Calculated properties

RbPaN2 (R-3m) by r2SCAN meta-GGA → magnetic moment 0.00 Bohr magnetons per atom
RbNbTe2 (P-6m2) by r2SCAN meta-GGA → rate of change of band-gap energy with temperature at 300 K -0.28 meV/K, zero-point motion correction to the bandgap -37 meV, band-gap renormalisation ΔEg at T = 300 K -98 meV, band gap shift ΔEg at 300 K relative to 0 K -61 meV, mean optical dielectric constant 12.60
Mg5HgS4Te2 (P3m1) by WC → formation enthalpy -0.99 eV/atom
ZnIn2Se4 (R3m) by rev-vdW-DF2 → V/N 26.7 A^3/atom [experimental value: ZnIn2Se4 (I-4): volume = 26.60 Å³/atom (diffraction)]